Calculated properties

formula & symmetry & theory & cell volume per atom [Å^3/atom] & expt. \\
\hline
rock-salt ScSe & Fm-3m & PET-OMat-S (machine-learned potential) & 20.6 & volume 20.09 Å³/atom (diffraction) \\
CaAlSiH & P4/nmm & PBEsol & 16.1 & - \\